DFT results

rhombohedral AgInSe$_{2}$ (R-3m, no. 166) / GGA-PBE / mean atomic volume 23.1 Å^3/atom; vs lab value: AgInSe2 (I-42d): volume = 27.27 Å³/atom (diffraction)
Tl2V2HBr5 (C2/m) / r2SCAN+U+rVV10 / crystal density 5.72 g/cm^3 / energy relative to competing phases 35 meV per atom